[r2SCAN+U] LiCuVO4 (Imma, orthorhombic): nearest neighbours (V–O) = 1.67 Å, nearest neighbours (Cu–O) = 1.97 Å, nearest neighbours (Li–O) = 2.08 Å
[r2SCAN] YNi2Ge2 (I4/mmm), (001) surface, ending in Ge over 2 Ni and, on the other side, ending in Y over Ge: mean surface energy = 1.51 J/m², mean tensile surface stress averaged over directions = 0.3 N/m
[r2SCAN] Y7Co2Se2 (Imm2, orthorhombic): resistivity times mean free path along worst axis = 212 ×10⁻¹⁶ Ω m²
[r2SCAN+SOC] Mg2WPd9 (P4/mmm, tetragonal), neutral point defect V_Mg, relative to the pure elements, supercell of 48 atoms (remark: doubtful: it includes the strain energy of another functional's geometry): defect formation energy = 3.30 eV
[r2SCAN+U] Ca2CeVO6 (P21/c, monoclinic): nearest neighbours (V–O) = 1.88 Å, nearest neighbours (Ce–O) = 2.19 Å, nearest neighbours (Ca–O) = 2.35 Å
[r2SCAN] LaFeRhGe2(001) slab (I-4m2, tetragonal), Ge-terminated, with FeRh beneath: work function = 4.89 eV
[r2SCAN] HfMnRhPt (I-4m2, tetragonal): site moments (Mn) = 4.16 μB, site moments (Rh) = 0.33 μB, site moments (Pt) = 0.16 μB
[r2SCAN + SOC] BaSe2 (C2/c), electrons (remark: The undoped crystal's own electrons and holes change the coefficient by 10 μV/K or more up to 10¹⁸ per cm³ at 900 K, and the second set's often at heavier doping and lower temperature too. Those values hang on the gap, and on giving electrons and holes the same relaxation time. r2SCAN usually makes a gap too narrow. HSE06 gives these bands a gap of 1.58 eV): highest power factor over relaxation time (300 K) = 86 ×10¹⁰ W/(m K² s), highest power factor over relaxation time (600 K) = 140 ×10¹⁰ W/(m K² s), highest power factor over relaxation time (900 K) = 170 ×10¹⁰ W/(m K² s)
[r2SCAN+U shifted to the HSE06 gap] Fe10O11 (P-1, triclinic): refractive index at long wavelengths = 2.36, electronic permittivity = 5.58, refractive index at 589 nm = 2.35, birefringence at long wavelengths = 0.198, birefringence at 589 nm = 0.274, onset of direct absorption at 1 per μm = 1.42 eV
[HSE06] KNdS2 (R-3m, rhombohedral), point defect N_S (remark: 4f levels left out): transition level above valence band (+2/+1) = 0.99 eV, transition level below conduction band (+2/+1) = 2.14 eV, transition level above valence band (+1/-1) = 1.08 eV, transition level below conduction band (+1/-1) = 2.04 eV
[r2SCAN] Ga3ScO6 (R-3): static permittivity = 46.4
[HSE06 + SOC] InP/In0.75Al0.25P0.9375Sb0.0625 heterostructure, (001) orientation, at the in-plane lattice constant of InP: electron barrier from the first layer into the second = 0.251 eV, hole barrier from the first layer into the second = -0.100 eV, calculated first layer's gap = 1.384 eV, calculated second layer's gap = 1.535 eV
[SevenNet-l3i5 (machine-learned potential)] In2PSb (Cm, monoclinic): volume = 31.3 Å³/atom
[r2SCAN+rVV10] C12H10N2O5Pb (Cc): electron mass (at 4° from [10−1]) = 3.8 m_e, electron mass (at 23° from the normal to the ab plane) = 16 m_e, electron mass (along b) = 19 m_e
[r2SCAN with HSE06 band edges] Mg2Pt3O8 (C2/m, monoclinic), point defect Li_Mg, host decomposition products as atomic reservoirs (remark: further charges may be stable): formation energy with Fermi level at valence band top (charge 0) = 1.00 eV, formation energy with Fermi level at valence band top (charge -1) = 1.62 eV
[r2SCAN+rVV10] AgGa5Te8 (P-42m, tetragonal): energy of formation = -0.35 eV/atom
[r2SCAN] Ca2Mn2Si2C (C2/m, monoclinic): net moment = 0.00 μB/atom
[r2SCAN + SOC] BiMg2ScO6 (R3, rhombohedral), hole carriers: Seebeck coefficient at 300 K (doping 1e+18 per cm³) = 792 μV/K, Seebeck coefficient at 300 K (doping 1e+19 per cm³) = 594 μV/K, Seebeck coefficient at 300 K (doping 1e+20 per cm³) = 396 μV/K, Seebeck coefficient at 300 K (doping 1e+21 per cm³) = 204 μV/K
[r2SCAN+D4] C22H18B2 (P21/c), at 2 GPa: hole mass (harmonic mean over directions) = 2.510 m_e
[r2SCAN + SOC] Pd(SO4)2 (C2/m, monoclinic) (remark: The undoped crystal's own electrons and holes change the coefficient by 10 μV/K or more up to 10¹⁸ per cm³ at 900 K, and the second set's often at heavier doping and lower temperature too. Those values hang on the gap, and on giving electrons and holes the same relaxation time. r2SCAN usually makes a gap too narrow. HSE06 gives these bands a gap of 2.83 eV; The holes are so heavy that they may hop rather than move in bands, which the calculation assumes): undoped Seebeck coefficient (best conducting, 900 K) = 211 μV/K, undoped Seebeck coefficient (second, 900 K) = -786 μV/K, undoped Seebeck coefficient (third, 900 K) = -722 μV/K
[r2SCAN] NiAs-type PtSn, evaluated at temperature T = 300 K: frequency below which heat is carried (50%) = 41 cm-1, frequency below which heat is carried (90%) = 100 cm-1
[r2SCAN+rVV10] a-Al-Si-O-N (cation ratio Al:Si = 50:50, N/(N+O) = 0.19) (remark: a learned potential made the glass; this method failed its lab check; its conductivities tend to be low): Allen-Feldman thermal conductivity at 300 K = 1.15 W/(m K), thermal diffusivity at 300 K = 0.538 mm²/s
[r2SCAN+rVV10 with HSE06 band edges] Ba2MgAs2 (Cmc21), Mg on Ba's site, site 4a at 0 0.04 0, in the growth that favours it most: formation energy with Fermi level at valence band top (charge +2) = 1.78 eV, formation energy with Fermi level at valence band top (charge 0) = 0.93 eV
[r2SCAN+rVV10] GaC3H7S2 (P-1): distance to the next valence band = 0.25 eV
[HSE06+D3] W10O29 (P2/m): lattice constant a = 11.969 Å, lattice constant b = 3.754 Å, lattice constant c = 23.536 Å, cell angle β = 94.34 degrees; vs lab value: a = 12.08, b = 3.782, c = 23.62 Å (polycrystal, powder X-ray diffraction, on the paper's own axes)
[LDA] Au2SnSb (R-3m, rhombohedral), biaxial ε∥ = +1.5%, (11-20) plane: density of states within about 0.2 eV of the Fermi level = 0.449 states/eV per atom, mean Fermi velocity = 10.15 10⁵ m/s, energy relative to the unstrained cell = 2.857 meV/atom, mean in-plane stress, positive in tension = 1.449 GPa
[r2SCAN] Li5Pd6Sn (Cmmm): interband ε2 (0.5 eV) = 89, interband ε2 (0.75 eV) = 55, interband ε2 (1 eV) = 34, interband ε2 (1.25 eV) = 28, interband ε2 (1.5 eV) = 19, interband ε2 (2 eV) = 14
[r2SCAN with HSE06 band edges] Ag2AlBS4 (I-4), Be on B's site, in the growth that favours it most: formation energy with Fermi level in mid gap = -0.32 eV
[r2SCAN] AgZn2BO4 (I-42m, tetragonal): percent change of axes for 1 percent of volume (a) = 0.14, percent change of axes for 1 percent of volume (c) = 0.72
[the study of doping limits (r2SCAN+rVV10, against HSE06's band edges)] Cs2O (P-3m1, trigonal): p-type doping limit above the valence-band top = 0.21 eV, n-type doping limit below the conduction-band bottom = -0.53 eV
[r2SCAN] Sc4Co2In5 (P2/m, monoclinic): elastic constant (C44) = 53.3 GPa, elastic constant (C55) = 37.6 GPa, elastic constant (C66) = 59.3 GPa, elastic constant (C15) = -12.1 GPa, elastic constant (C25) = -0.6 GPa, elastic constant (C35) = 7.0 GPa
[r2SCAN] Ba3Rh7Si2 (R-3m): resistivity times mean free path along worst axis = 24.1 ×10⁻¹⁶ Ω m²